- C6H9O5N3 (P-1, 46 atoms per cell, 120 K, diffraction): volume of the unit cell (lab-measured) 426 Å³
- EuI2 (Pnma, 12 atoms per cell, 293 K, diffraction): volume of the unit cell (lab-measured) 502 Å³
- CuO (C2/c, Z = 4, diffraction): volume of the unit cell (lab-measured) 81 Å³
- Cs2NaAl3F12 (R-3m, hexagonal axes, Z = 3, diffraction): volume of the unit cell (lab-measured) 780 Å³